Simulation summary

Q: What does r2SCAN give for Y2HfPt3 (Immm, orthorhombic)?
A: The formation enthalpy is -1.3 eV per atom.

Q: What does r2SCAN+rVV10 give for TlPb2Br5 (I4/mcm, tetragonal)?
A: The mass density is 6.89 g cm⁻³, the energy relative to competing phases is -13 meV atom⁻¹ and the atomization energy per atom is 3.04 eV per atom.

Task: estimate the PBEsol result for L12 HfIr3 ((001) in-plane biaxial strain of -1.2%).
Answer: density of states N(E) averaged over approximately E_F ± 0.2 eV 0.652 states/eV per atom, Fermi-surface average of v_F 5.262 10⁵ m/s, direction-averaged Drude plasma frequency 6.119 eV, Drude ħω_p (ab-plane component) 6.096 eV, c-axis unscreened plasma energy 6.164 eV and direction-averaged resistivity scaling figure of merit (ρ_0λ) 7.900 10⁻¹⁶ Ω m²

Q: What does rSCAN give for a (001)-oriented CdCl2 surface (Pnnm, orthorhombic) (7.8 Å thick film)?
A: The calculated bandgap energy is 3.4 eV.
When bulk CdCl2 (R-3m) is measured, the band gap is 6.4 eV (single crystal, near-normal-incidence reflectance).

Q: What does LDA give for YCd (Pm-3m, cubic)?
A: The calculated bandgap energy is 0.0 eV.

Q: What does LDA give for Sb4Se3S3 (Pmn21) (-2.4% biaxial strain in the (010) plane)?
A: The harmonic average of the effective mass of holes over crystal directions is 0.577 m₀, the E_strain is 7.946 meV atom⁻¹ and the mean in-plane normal stress in the tension-positive convention is -2.142 GPa.

Task: estimate the a learned potential, quasi-harmonic to first order, on a structure that the potential relaxed and DFT didn't result for BeB2C2 (Pmc21, orthorhombic).
Answer: orientationally averaged coefficient of linear thermal expansion α at 300 K from a machine-learned interatomic potential 3.8 ×10⁻⁶ K⁻¹, mean α_L (ML potential, 300–1000 K) 6.3 ×10⁻⁶ K⁻¹, thermodynamic Grüneisen parameter at 300 K computed with a machine-learned interatomic potential 0.71, (∂P/∂T)_V at 300 K from a machine-learned interatomic potential 1.65 MPa/K, MLIP-predicted coefficient of thermal expansion α_a at 300 K 1.1 ×10⁻⁶ K⁻¹ and b-axis CTE at 300 K (ML potential) 1.1 ×10⁻⁶ K⁻¹

Task: estimate the r2SCAN+U result for BaFe3Hf4O12 (Im-3, cubic).
Answer: formation enthalpy -3.1 eV per atom

Q: What does PBE+D3(BJ) give for a nanosheet of SnGeS4 (P2/m, monoclinic) (1-layer)?
A: The cleaving energy is 0.3 J/m2.

Task: estimate the r2SCAN+D4 result for SiAsBr (P3m1).
Answer: net magnetic moment μ 0.0 μB/atom

Task: estimate the LAK result for KYTe2 (R-3m, rhombohedral).
Answer: formation enthalpy -1.6 eV per atom

Task: estimate the optB88-vdW result for beta-SiC (-2.4% strain along the [110] axis, no transverse cell relaxation).
Answer: calculated bandgap energy 1.5 eV
In experiments on unstrained SiC (beta, F-43m), the band gap is 2.4 eV.